Pu3ICl7 (space group P3m1, trigonal) | hybrid DFT (HSE06) | calculated smallest direct band-gap energy Eg,dir 0.14 eV
UHg2Cs2Br6 (space group C2/m, monoclinic) | hybrid DFT (HSE06) | calculated smallest direct band-gap energy Eg,dir 2.57 eV
Pt3Zn2O8 (space group P4_332, cubic) | hybrid DFT (HSE06) | calculated smallest direct band-gap energy Eg,dir 2.47 eV | calculated Eg^SOC 2.54 eV
Ni3Rb2S4 (space group Fmmm, orthorhombic) | hybrid DFT (HSE06) | calculated smallest direct band-gap energy Eg,dir 2.60 eV | calculated Eg^SOC 2.27 eV
ZrSrO3 (space group Pnma, orthorhombic) | DFT (PBEsol) | calculated smallest direct band-gap energy Eg,dir 3.78 eV
YbTm2S4 (space group Pnma, orthorhombic) | hybrid DFT (HSE06) (remark: 4f levels left out) | calculated smallest direct band-gap energy Eg,dir 0.93 eV
Ga2BaSe2S2 (space group Cccm, orthorhombic) | hybrid DFT (HSE06) | calculated smallest direct band-gap energy Eg,dir 3.55 eV | calculated Eg^SOC 3.12 eV
C15H8Cl4N2O (space group P-1) | hybrid DFT (HSE06) | calculated smallest direct band-gap energy Eg,dir 3.34 eV | calculated Eg^SOC 3.31 eV
SrO2 (space group C2/c, monoclinic) | hybrid DFT (HSE06) | calculated smallest direct band-gap energy Eg,dir 5.50 eV
NpU3Rb2O12 (space group R-3m, rhombohedral) | hybrid DFT (HSE06) | calculated smallest direct band-gap energy Eg,dir 1.94 eV
Sr2TlKBr6 (space group R3, rhombohedral) | hybrid DFT (HSE06) | calculated smallest direct band-gap energy Eg,dir 5.04 eV | calculated Eg^SOC 4.76 eV | calculated spin-orbit-corrected direct band-gap energy 4.76 eV
As2Te2Se (space group P2_1/c, monoclinic) | hybrid DFT (HSE06) | calculated smallest direct band-gap energy Eg,dir 1.61 eV
Li2CoC2O6 (space group P2_1/c, monoclinic) | hybrid DFT (HSE06) | calculated smallest direct band-gap energy Eg,dir 4.89 eV
SnLi2TeO6 (space group Pnn2, orthorhombic) | hybrid DFT (HSE06) | calculated smallest direct band-gap energy Eg,dir 4.28 eV [experimental value: band gap 4.0 eV]
WIn2O6 (space group P321, trigonal) | hybrid DFT (HSE06) | calculated smallest direct band-gap energy Eg,dir 4.24 eV
CrPS4 (space group P-1, triclinic) | r2SCAN+rVV10 | calculated smallest direct band-gap energy Eg,dir 1.72 eV [experimental value: CrPS4 (C2): optical gap 2.0 eV (few-layer flake, absorption edge from linear fit, differential reflectance)]